Q: What does r2SCAN+U give for Li5V(PO4)2F2 (P21/c)?
A: The mean atomic volume is 9.8 Å^3/atom.
Experiment gives it a volume of 9.89 Å³/atom (150 K, diffraction).

Task: estimate the DFT-r2SCAN result for Ta4Co5Sb5 (#82).
Answer: calculated minimum vertical band gap in the presence of SOC 1.43 eV